Values from experiment

When YNi2 (Fd-3m, Z = 8, diffraction) is measured, the volume of the conventional unit cell is 370.3 Å³. Researchers measured Ni3Sn (D0_19, P63/mmc, 8 atoms per cell) and found that its volume of the conventional unit cell is 103 Å³. Researchers measured Ba3InRu2O9 (P63/mmc, Z = 2, powder, 3.5 K, neutron Rietveld) and found that its volume of the conventional unit cell is 415.1 Å³. When Ho6Ga21Co7 (P4/mbm, 68 atoms per cell, diffraction) is measured, the volume of the conventional unit cell is 1151 Å³. Researchers measured NdBiTe (ZrSiS-type tetragonal, P4/nmm, Z = 2, 300 K, powder XRD) and found that its volume of the conventional unit cell is 183.6 Å³. Researchers measured SrMoO4 (I41/a, 24 atoms per cell, diffraction) and found that its volume of the conventional unit cell is 349.2 Å³. Researchers measured Be3P2 (tetragonal, I41/acd, 160 atoms per cell, single crystal, single-crystal X-ray diffraction) and found that its volume of the conventional unit cell is 2130 Å³. Researchers measured Zr5Si3 (Mn5Si3 type, P63/mcm, 16 atoms per cell) and found that its volume of the conventional unit cell is 299.3 Å³.